The measured first ionization energy of N is 1402 kJ/mol. Tables give the first ionization energy of Na as 496 kJ/mol. Am has a first ionization energy of 576 kJ/mol. For K, the first ionization energy is 419 kJ/mol.